Q: What does r2SCAN+rVV10 give for Lu2ZrSb2 (No. 129)?
A: The transport spin polarisation Pt (negative for minority spin) is 0.0 %, the root-mean-square band velocity at EF is 4.08 10⁵ m/s, the minimum plasma energy ħω_p over all directions is 0.70 eV, the resistivity × mean free path (ρλ) is 29.9 10⁻¹⁶ Ω m², the resistivity times electron mean free path along the axis where the product is smallest is 20.5 10⁻¹⁶ Ω m² and the ρ × λ (worst-case axis) is 377.8 10⁻¹⁶ Ω m².

Q: What does r2SCAN+D4 give for Si(CN)Cl3 (No. 160)?
A: The magnetic moment per atom is 0.0 μ_B/atom.

Q: What does r²SCAN give for BaCuF4 (No. 36)?
A: The heat of formation is -3.0 eV atom⁻¹.

Q: What does r2SCAN with independent particles and HSE06's gap, at 589 nm give for Rb6(TeO3)TeF2 (P3m1)?
A: The refractive-index anisotropy Δn at 589 nm (when below the direct energy gap) is 0.072 and the n at 589 nm (for ħω < direct Eg) is 1.87.

Task: estimate the r2SCAN with the coupling to phonons result for Mg3GeN (No. 221).
Answer: r2SCAN Sommerfeld coefficient 12.67 mJ/(mol K²)

Q: What does AM05 give for TiTaNb2 (No. 99)?
A: The mean atomic volume is 17 Å^3/atom.

Q: What does PBEsol with the coupling to phonons give for Mg2AlB6 (No. 191)?
A: The linear specific heat coefficient is 4.92 mJ/(mol K²).

Q: What does PBE give for NiMgZn2 (No. 123)?
A: The frequency of the lowest Γ-point optical mode (negative values denote imaginary frequencies) is 123.8 cm^-1.

Q: What does r2SCAN+rVV10 give for Se4S5 (No. 5)?
A: The mean atomic volume is 26 Å^3/atom.

Q: What does PBEsol give for BaAlGeH (P3m1) (-1.5% uniaxial strain along [0001]) (remark: doubtful)?
A: The low-frequency dielectric constant is 21.

Task: estimate the r2SCAN+rVV10 fit to orders result for Na3Mn3SbP2 (No. 129) (transition: Néel).
Answer: width of the magnon spectrum from mapping the energies of magnetic orders onto a spin model 207 meV

Task: estimate the PBE result for WMn2Sn (Fm-3m).
Answer: mean atomic volume 14 Å^3/atom
Experimentally, WMn2Sn (Fm-3m) has a volume of 15.75 Å³/atom (diffraction).

Q: What does HSE06, on the structure from r2SCAN give for KN3 (No. 166)?
A: The ε∞ (HSE06) is 2.13.
Measurements on KN3 (I4/mcm) find an electronic permittivity of 2.3.

Task: estimate the PET-OMAD, anharmonic (SCPH), on a structure that the potential relaxed and DFT didn't result for BaMgSi (No. 129) (temperature: 300).
Answer: static frequency of the softest supercell mode at 300 K from SCPH with an MLIP 35 cm^-1, static ω of the softest cell-doubling phonon (T = 300 K, SCPH, ML potential) 35 cm^-1, σ^A(300 K) from SCPH using an ML potential 0.22, MLIP-based SCPH lattice vibrational free energy at 300 K -26.4 meV atom⁻¹ and lowest temperature of dynamical stability from SCPH with an MLIP 0.0 K

Task: estimate the r²SCAN result for Y2Mg3Zn3 (R3m).
Answer: heat of formation -0.3 eV atom⁻¹

Task: estimate the LAK result for ScAlN2 (R-3m).
Answer: theoretical Eg^dir 3.297 eV

Task: estimate the r2SCAN+rVV10 result for KAsSe2 (No. 9).
Answer: mean atomic volume 30 Å^3/atom
As measured, KAsSe2 (P1) has a volume of 30.79 Å³/atom (diffraction).

Q: What does r2SCAN+rVV10 give for Sc4CI4Cl (C2/m)?
A: The magnetic moment per atom is 0.0 μ_B/atom.

Q: What does PBE give for ScInN2 (P3m1) (+3.6% biaxial strain in the (0001) plane, other dimensions held) (remark: doubtful)?
A: The low-frequency dielectric constant is 15.

Task: estimate the rev-vdW-DF2 result for BiSbSe3 (R3m).
Answer: frequency of the lowest Γ-point optical mode (negative values denote imaginary frequencies) 46.72 cm^-1

Task: estimate the PBEsol+D3(BJ) result for a nanosheet of 4H-SnS2 (2 layers).
Answer: cleaving energy 0.5 J/m2

Task: estimate the r²SCAN result for GeSi3 (No. 156) (-0.5% uniaxial strain along [0001]).
Answer: directionally averaged hole effective mass (harmonic mean) 0.215 m_0, E(ε) − E(0) 0.355 meV atom⁻¹ and uniaxial tensile stress (negative in compression) -1.057 GPa

Task: estimate the HSE06 result for Sr2ZrSnO6 (No. 14).
Answer: theoretical energy gap 5.9 eV

Q: What does r2SCAN+rVV10 give for MnO(OH)2 (No. 8)?
A: The ρ is 3.59 g/cm3, the E_compound − E_competing phases is 35 meV atom⁻¹ and the cohesive energy of the solid is 4.32 eV atom⁻¹.
Experiment gives MnO(OH)2 (amorphous) a density of 2.58 g/cm³.

Q: What does r2SCAN+rVV10 give for CsBeAs (No. 194)?
A: The ρ is 4.62 g/cm3, the E_compound − E_competing phases is 103 meV atom⁻¹ and the cohesive energy of the solid is 3.06 eV atom⁻¹.

Task: estimate the PBE result for Y2Mn3IrSi4 (C2/m).
Answer: heat of formation -0.7 eV atom⁻¹

Q: What does PBE+D3 give for zinc-blende GaSb (F-43m) (-2.4% biaxial strain in the (001) plane)?
A: The mean atomic volume is 29 Å^3/atom.

Q: What does PBEsol give for Na8SO3 (No. 221)?
A: The low-frequency dielectric constant is 8.

Q: What does HSE06 give for GaTeCl (No. 36)?
A: The theoretical Eg^dir is 3.23 eV.

Task: estimate the PBEsol result for VAlN2 (No. 115).
Answer: frequency of the lowest Γ-point optical mode (negative values denote imaginary frequencies) 237.4 cm^-1

Q: What does PBEsol give for ScInSi2O7 (No. 5) (+0.75% shear strain between [010] and [001])?
A: The directionally averaged hole effective mass (harmonic mean) is 2.232 m_0, the E(ε) − E(0) is 0.182 meV atom⁻¹ and the shearing stress is 0.632 GPa.

Q: What does r2SCAN, of the electrons alone, at long wavelengths give for NaNbMoO6 (No. 8)?
A: The n is 1.950 and the double refraction is 0.311.